Compound; Space group; System; Functional; Remark; Result; experimental value
Fe2Pt7; No. 162; +1.5% axial strain in the [0001] direction; PBEsol; -; net magnetization 0.9 μ_B/atom; -
β-AgVO3; No. 8; O vacancy, 2a site at x = 0.43, y = 0, z = 0.85, in equilibrium with the competing phases the host would decompose into; r²SCAN with HSE06 band edges; -; "defect formation energy ΔHD,q (q = +2, EF = EV) -1.72 eV; defect formation energy ΔHD,q (q = +1, EF = EV) -0.27 eV; defect formation energy ΔHD,q (q = 0, EF = EV) 2.42 eV; defect formation energy ΔHD,q (q = -1, EF = EV) 4.27 eV"; -
Mg4MnSe5; No. 8; -; r²SCAN+rVV10; -; "⟨q_Bader⟩(Mg) 1.65 e; ⟨q_Bader⟩(Mn) 1.14 e; ⟨q_Bader⟩(Se) -1.55 e"; -
Ra2UO4; No. 55; -; r²SCAN+U; -; "⟨q_Bader⟩(Ra) 1.56 e; ⟨q_Bader⟩(U) 2.50 e; ⟨q_Bader⟩(O) -1.40 e"; -
AgHS; No. 39; -; r²SCAN+D3(BJ); doubtful: it relaxed to a cell whose proportions differ from the given one's by over 8%; lowest zone-centre optic mode frequency (negative when imaginary) 48.74 cm-1; -
Ra2Cd(PO4)(P2O7); No. 44; -; HSE06; -; theoretical bandgap 1.8 eV; -
RaH2; No. 194; -; HSE06; -; "theoretical direct band gap 3.89 eV; theoretical band gap in the presence of spin-orbit coupling 2.79 eV; theoretical SOC-corrected minimum direct gap 3.59 eV"; -
CuInS2; R3m; -; r2SCAN; -; volume 21 Å^3/atom; CuInS2 (I-42d): volume = 21.22 Å³/atom (diffraction)
half-Heusler ScPtSb; F-43m; Sb vacancy; r²SCAN with HSE06 band edges; further charges may be stable; "unpaired electron count at charge 0 1; unpaired electron count at charge -1 0.00; unpaired electron count at charge -2 1"; -
Al2V3Mo2; C2/m; on the lattice of Hf2V3Mo2; r²SCAN+SOC; -; theoretical bandgap 0.0 eV; -
CsHgBr3; No. 15; -; r²SCAN+rVV10 shifted to the HSE06 gap; -; "RI at 589 nm (along b) 2.14; refractive index n for 589 nm light polarised at 20° to the c axis 2.14; index of refraction at 589 nm along a principal axis tilted 54° from a 2.19"; -
Ti2Sn(10-12) surface; No. 194; -; r2SCAN; -; vacuum work function 4.1 eV; -